Computed values

Within r²SCAN, C49 hafnium disilicide is found to have a pressure dependence ∂νi/∂P of the highest-frequency vibration of 4.2 cm-1/GPa, a mode Grüneisen parameter γ(ω_max) of 1.21, a minimum of −∂ln ωi/∂ln V over modes with ωi ≥ 50 cm-1 of 1.08 and an elastic bulk modulus of 132 GPa.
Within r²SCAN, Al4BaS7 (Pmn2_1) is found to have a pressure dependence ∂νi/∂P of the highest-frequency vibration of 6.4 cm-1/GPa, a mode Grüneisen parameter γ(ω_max) of 0.41, a minimum of −∂ln ωi/∂ln V over modes with ωi ≥ 50 cm-1 of -0.05 and an elastic bulk modulus of 35 GPa.
When CaCuO2 (P4/mmm) is measured, the bulk modulus is 96 GPa. Within r²SCAN, CaCuO2 (Cmmm) is found to have a pressure dependence ∂νi/∂P of the highest-frequency vibration of 5.7 cm-1/GPa, a mode Grüneisen parameter γ(ω_max) of 1.17, a minimum of −∂ln ωi/∂ln V over modes with ωi ≥ 50 cm-1 of -0.2 and an elastic bulk modulus of 120 GPa.
Al2BaSb2O7 (R32) was studied in r²SCAN, where its pressure dependence ∂νi/∂P of the highest-frequency vibration equals 10.9 cm-1/GPa, its mode Grüneisen parameter γ(ω_max) equals 0.65, its minimum of −∂ln ωi/∂ln V over modes with ωi ≥ 50 cm-1 equals -1.4 and its elastic bulk modulus equals 59 GPa.
Zr6CoGa2 (P-62m) was studied in r²SCAN, where its pressure dependence ∂νi/∂P of the highest-frequency vibration equals 3.5 cm-1/GPa, its mode Grüneisen parameter γ(ω_max) equals 1.83, its minimum of −∂ln ωi/∂ln V over modes with ωi ≥ 50 cm-1 equals 0.2 and its elastic bulk modulus equals 112 GPa.
GaInZn3O6 (R3m) was studied in r²SCAN, where its pressure dependence ∂νi/∂P of the highest-frequency vibration equals 5.7 cm-1/GPa, its mode Grüneisen parameter γ(ω_max) equals 1.50, its minimum of −∂ln ωi/∂ln V over modes with ωi ≥ 50 cm-1 equals -1.8 and its elastic bulk modulus equals 168 GPa.
Within r²SCAN, Na2PdCl4 (P4/ncc) is found to have a pressure dependence ∂νi/∂P of the highest-frequency vibration of 4.9 cm-1/GPa, a mode Grüneisen parameter γ(ω_max) of 0.30, a minimum of −∂ln ωi/∂ln V over modes with ωi ≥ 50 cm-1 of 0.22 and an elastic bulk modulus of 19 GPa.
Within r²SCAN, MAX-phase InZr2N is found to have a pressure dependence ∂νi/∂P of the highest-frequency vibration of 4.9 cm-1/GPa, a mode Grüneisen parameter γ(ω_max) of 1.38, a minimum of −∂ln ωi/∂ln V over modes with ωi ≥ 50 cm-1 of 1.38 and an elastic bulk modulus of 142 GPa.
Sr3InB3O9 (R-3) was studied in r²SCAN, where its pressure dependence ∂νi/∂P of the highest-frequency vibration equals 5.7 cm-1/GPa, its mode Grüneisen parameter γ(ω_max) equals 0.38, its minimum of −∂ln ωi/∂ln V over modes with ωi ≥ 50 cm-1 equals -0.08 and its elastic bulk modulus equals 88 GPa.
Within r²SCAN, Sc4O (Cmce) is found to have a pressure dependence ∂νi/∂P of the highest-frequency vibration of 9.1 cm-1/GPa, a mode Grüneisen parameter γ(ω_max) of 1.93, a minimum of −∂ln ωi/∂ln V over modes with ωi ≥ 50 cm-1 of -0.1 and an elastic bulk modulus of 80 GPa.
RhTe (P63/mmc) was studied in r²SCAN, where its pressure dependence ∂νi/∂P of the highest-frequency vibration equals 3.9 cm-1/GPa, its mode Grüneisen parameter γ(ω_max) equals 2.64, its minimum of −∂ln ωi/∂ln V over modes with ωi ≥ 50 cm-1 equals 1.8 and its elastic bulk modulus equals 134 GPa.
Within r²SCAN, NbTaLi2O6 (R3) is found to have a pressure dependence ∂νi/∂P of the highest-frequency vibration of 3.1 cm-1/GPa, a mode Grüneisen parameter γ(ω_max) of 0.42, a minimum of −∂ln ωi/∂ln V over modes with ωi ≥ 50 cm-1 of 0.26 and an elastic bulk modulus of 124 GPa.